Simulation summary

Experiment gives unstrained ZnO (zincite, P63mc) an electron mobility of 200 cm²/(V s) (lattice mobility). At the PBEsol on HSE06 bands+SOC level, wurtzite ZnO [P63mc] (+2.4% biaxial strain in the (0001) plane) shows a directionally averaged electron mobility at 300 K of 294.8 cm²/Vs, a μn (∥ strain plane, avg., 300 K) of 329.9 cm²/Vs and a μe at 300 K (⊥ strained plane) of 224.8 cm²/Vs.
At the r²SCAN, of the electrons alone level, Br3Cl2O4Y [C2/m] shows a linear birefringence of 0.530 and a refraction index of 1.860.
At the PET-OMAD-S (machine-learned potential) level, ReO3-type O3W shows a Hill shear modulus of 125.0 GPa, a Young's modulus E in the Hill approximation of 318.3 GPa, a total-energy difference E − E_P6/mmm of -3.35 meV/atom, a Hill-averaged Poisson ratio of 0.273, a polycrystalline longitudinal elastic wave velocity vl of 7.574 km/s and a polycrystalline shear wave velocity of 4.231 km/s.
In experiments on Ag (P63/mmc) at ambient pressure, the volume is 18.04 Å³/atom (diffraction). At the EAM (force field) level, 4H-Ag [P63/mmc] (P = 5 GPa) shows a V/N of 16.4 Å³ per atom.
When P2Se6Sn2 (phase not stated) is measured, the density is 4.99 g/cm³ (monoclinic). According to r²SCAN+rVV10, P2Se6Sn2 [R-3] has a volumetric mass density of 4.71 g/cm3, a ΔE vs. competing phases of 48 meV/atom and a cohesive energy of the solid of 3.28 eV atom⁻¹.
In experiments on Lu (P63/mmc) at ambient pressure, the resistivity is 76.6 μΩ cm (in the basal plane, 295 K, handbook value), the resistivity is 34 μΩ cm (single crystal, along c, at normal temperature) and the electron–phonon coupling constant is 0.31. At the r2SCAN level, Lu [P63/mmc] (P = 4 GPa) shows a lowest zone-center optical phonon frequency (negative if imaginary) of 73.25 1/cm, a basal-plane resistivity due to electron-phonon scattering at 300 K of 66.42 μΩ cm, a c-axis ρe-ph at 300 K of 28.73 μΩ cm, a dimensionless electron–phonon coupling λel-ph of 0.721 and an electron mean free path (EMFP) at 300 K of 2.292 nm.
According to r²SCAN+D4, BrIrSe [P63mc] has a volumetric mass density of 8.45 g/cm3 and a ΔE vs. competing phases of 44 meV/atom.
At the a calculation of effective masses (r²SCAN on HSE06's structure, without spin-orbit coupling) level, K2RuSnH6 (potassium ruthenium tin hydride) [Fm-3m] shows a minimum eigenvalue of the hole effective-mass tensor of 0.52 m0, a largest principal effective mass of holes of 0.52 m0, an energy separation between the highest and second-highest valence bands at the VBM k-point of 0.22 eV, a smallest splitting between the lowest and next conduction bands near the conduction band minimum of 0.00 eV, a minimum energy spacing between the highest and second-highest valence bands near the band edge of 0.12 eV and an energy separation between the CBM and the opposite-spin conduction band edge of 0.00 eV.